Computed values

KAsN$_2$ in Fd$\bar{3}$m, cubic by PET-OMAD-S (machine-learned potential) (remark: without LO-TO splitting) -> ω$_{max}$(Γ) 1112 cm^-1
Ti$_3$Cu$_2$ in I4/mmm, tetragonal, with the lattice vectors of Zr$_3$Cu$_2$ by EAM (force field) (remark: without LO-TO splitting) -> ω$_{max}$(Γ) 215 cm^-1
AuPbBi in P3m1, trigonal by PET-OMat-S (machine-learned potential) (remark: without LO-TO splitting) -> ω$_{max}$(Γ) 115 cm^-1
RuOF3 in P212121 by DFT (r2SCAN) (remark: without LO-TO splitting) -> ω$_{max}$(Γ) 855 cm^-1
AgZnVSO$_3$ in P1, triclinic by MACE-MPA-0 (machine-learned potential) (remark: without LO-TO splitting) -> ω$_{max}$(Γ) 821 cm^-1
La$_6$AsP$_3$Se$_2$ in C2, monoclinic, (100) biaxial strain, ε = +1.6% by DFT (PBEsol) (remark: without LO-TO splitting) -> ω$_{max}$(Γ) 251 cm^-1
Ti3Ru in Pm-3n by DFT-LDA (remark: without LO-TO splitting) -> ω$_{max}$(Γ) 328 cm^-1
Sc$_2$Ge in P$\bar{3}$m1, trigonal by r2SCAN+D3(BJ) (remark: without LO-TO splitting) -> ω$_{max}$(Γ) 238 cm^-1
Sr2P2O7 in C2/m by r2SCAN+D3(BJ) (remark: without LO-TO splitting) -> ω$_{max}$(Γ) 1109 cm^-1
MoAs2 in P-6m2 by DFT (r2SCAN) (remark: without LO-TO splitting) -> ω$_{max}$(Γ) 315 cm^-1
AlAs in P4$_2$/mnm, tetragonal, -1.2% [110] uniaxial strain by DFT (PBEsol) (remark: without LO-TO splitting) -> ω$_{max}$(Γ) 376 cm^-1 [observed: unstrained AlAs (zinc blende, F-43m): highest zone-centre phonon = 363 cm⁻¹ (Raman)]
TaPd$_2$ in Immm, orthorhombic by DFT (PBEsol) (remark: without LO-TO splitting) -> ω$_{max}$(Γ) 209 cm^-1
Ni$_3$AuSn$_2$ in P6/mmm, hexagonal by PET-OMat-S (machine-learned potential) (remark: without LO-TO splitting) -> ω$_{max}$(Γ) 253 cm^-1
LaNi$_4$Zn$_2$ in I4/mmm, tetragonal by DFT (PBEsol) (remark: without LO-TO splitting) -> ω$_{max}$(Γ) 270 cm^-1
W$_2$MoTe$_4$Se$_2$ in P3m1, trigonal by r2SCAN+rVV10 (remark: without LO-TO splitting) -> ω$_{max}$(Γ) 296 cm^-1
Mg$_2$CdZnO$_4$ in Cm, monoclinic by MACE-MPA-0+D3(BJ) (machine-learned potential) (remark: without LO-TO splitting) -> ω$_{max}$(Γ) 546 cm^-1
Ca2AuBi in Fm-3m, -1.5% biaxial strain in the (001) plane by hybrid DFT (HSE06) (remark: without LO-TO splitting) -> ω$_{max}$(Γ) 181 cm^-1
β-PbO2 in P42/mnm, +1.2% biaxial strain in the (100) plane by PET-OMAD-S (machine-learned potential) (remark: without LO-TO splitting) -> ω$_{max}$(Γ) 592 cm^-1 [observed: unstrained PbO2 (P42/mnm): highest zone-centre phonon = 653 cm⁻¹ (Raman)]
Sr$_2$HfSnO$_6$ in P2$_1$/c, monoclinic by DFT (r2SCAN) (remark: without LO-TO splitting) -> ω$_{max}$(Γ) 790 cm^-1
BaSrTe$_2$ in P4/mmm, tetragonal by DFT (PBEsol) (remark: without LO-TO splitting) -> ω$_{max}$(Γ) 120 cm^-1
Sc$_3$ZrRu$_4$ in C2/m, monoclinic by MACE-MPA-0 (machine-learned potential) (remark: without LO-TO splitting) -> ω$_{max}$(Γ) 239 cm^-1
Ti$_4$PAsBiSb in P2/m, monoclinic, (001) biaxial strain, ε = -1.5% by DFT (r2SCAN) (remark: without LO-TO splitting) -> ω$_{max}$(Γ) 444 cm^-1
Mo$_2$GaC MAX phase in P6$_3$/mmc, hexagonal, -1% [1$\bar{1}$00] uniaxial strain by DFT (r2SCAN) (remark: without LO-TO splitting) -> ω$_{max}$(Γ) 621 cm^-1
Ag$_2$CdGeTe$_2$Se$_2$ in Fmm2, orthorhombic by r2SCAN+rVV10 (remark: without LO-TO splitting) -> ω$_{max}$(Γ) 247 cm^-1